Calculated properties

| crystal | symmetry | system | functional | remark | result | lab value |
|---|---|---|---|---|---|---|
| PdPtNi2Si4 | P1 | P1 order with 33% unlike pairs | DFT-HSE06 | - | electronic density of states near the Fermi level (within about 0.4 eV) 0.235 states/eV per atom | - |
| hexagonal YSF(0001)/trigonal La2O3(0001) junction | - | - | r2SCAN+rVV10 | - | ideal work of separation (W_sep) 1.42 J/m^2; closest atomic contact across the interface 2.18 angstrom; interface dipole barrier 1.57 eV | - |
| Sn1 Ti1 Zr2 | P4/mmm, No. 123 | - | DFT-r2SCAN | - | lattice constant a 4.324 angstrom; unit-cell parameter c 4.458 angstrom | - |
| La2Ru3Ge | R-3m | - | DFT-r2SCAN | - | unscreened Drude plasma energy 3.32 eV; smallest principal value of unscreened ħω_p 3.26 eV; lowest-energy plasmon 12.11 eV; Q_LSP (−ε′/ε″) at 633 nm 0.21; total solar absorptance of an opaque surface 38 %; visible light transmittance of a 10 nm film 21 % | - |
| Ca1 O3 Pt1 | Cmcm, No. 63 | - | r2SCAN+U, scaled to measurement | - | Mn²⁺ luminescence energy from r2SCAN+U 2.06 eV | - |
| C2 Ta1 Ti1 | P42/mmc, No. 131 | - | DFT-r2SCAN | - | spin polarization of the current (negative for minority spin) 0.00 %; minimum plasma frequency over all directions 4.94 eV; intraband plasma frequency maximised over crystal directions 6.31 eV; resistivity–MFP product 10.5 10⁻¹⁶ Ω m²; ρλ along the best axis 9.5 10⁻¹⁶ Ω m²; resistivity times electron mean free path along the axis where the product is largest 13.3 10⁻¹⁶ Ω m² | - |
| Ca2 O9 Rb2 Si3 | Pc, No. 7 | - | DFT-r2SCAN | - | C46 4.0 GPa | - |
| Ga4 Hg3 I4 | C2/m, No. 12 | - | r2SCAN+rVV10 | - | Hg 5d partial density of states at the Fermi level per eV per Hg atom 0.00; Ga 4s partial density of states at the Fermi level per eV per Ga atom 0.013; Ga 4p partial density of states at the Fermi level per eV per Ga atom 0.030; I 5p partial density of states at the Fermi level per eV per I atom 0.010 | - |
| Pt1 Sc1 Zn3 | Pm-3m, No. 221 | - | DFT-r2SCAN | - | shear modulus μ 53.4 GPa; elastic modulus (E) 139 GPa; Poisson ratio 0.31; density ρ 9.04 g/cm^3; hydrostatic bulk modulus 120 GPa; A_U 2.3 | - |
| Rh1 Sb1 V1 | F-43m, No. 216 | - | DFT-r2SCAN | - | shear modulus μ 45.9 GPa; elastic modulus (E) 124 GPa; Poisson ratio 0.36; density ρ 8.20 g/cm^3; hydrostatic bulk modulus 144 GPa; A_U 0.00 | - |
| K7CuO4 | Imm2 | - | DFT-r2SCAN | - | cell volume per atom 22.8 Å³/atom | - |
| Cr2(PO4)Br | P21/c | - | r2SCAN+U | - | E_hull 12 meV per atom; density ρ 3.99 g/cm^3 | - |
| Ca3 Ga5 | Cmcm, No. 63 | conduction-band electrons | r2SCAN+SOC | The undoped crystal's own electrons and holes change the coefficient by 10 μV/K or more up to 10²¹ per cm³ at 300 K, up to 10²¹ at 600 K and up to 10²¹ at 900 K, and the second set's often at heavier doping and lower temperature too. Those values, of which some even have their sign reversed, hang on the overlap, and on giving electrons and holes the same relaxation time. r2SCAN can close a real gap. HSE06 gives these bands no gap | thermopower S with 1e+18 carriers/cm³ at 600 K 12 μV/K; thermopower S with 1e+19 carriers/cm³ at 600 K 12 μV/K; thermopower S with 1e+20 carriers/cm³ at 600 K 13 μV/K | - |
| O6 Se2 Ti1 | P21/c, No. 14 | - | DFT-r2SCAN | - | cell volume per atom 16.1 Å³/atom | volume 13.75 Å³/atom (diffraction) |
| TaFeGe | P-62m | - | DFT-r2SCAN | - | net spin moment 0.00 μ_B/atom | - |
| Cl6 K1 Rb1 V1 | C2, No. 5 | - | r2SCAN+U+rVV10 | - | net spin moment 0.11 μ_B/atom | - |